Within DFT (r2SCAN), CuFe5O8 (R-3m) is found to have a maximum on-site magnetic moment of 3.73 μ_B, a μ_0M_s of 0.40 T, an absolute spin polarisation at the Fermi level of 100 % and an energy gain of the FM state over the most stable alternative spin configuration of -322.4 meV per magnetic atom. Experimentally, Cu0.5Fe2.5O4 (alloy, Fd-3m) has a saturation moment per atom of 0.7143 μB (10 K, saturation magnetization).
V4WGaC4 (P-6m2) was studied in DFT (r2SCAN), where its density equals 8.12 g/cm3, its formation energy with respect to competing phases equals 45 meV per atom, its energy of cohesion equals 6.47 eV per atom and its DOS at EF equals 0.39 per eV per atom.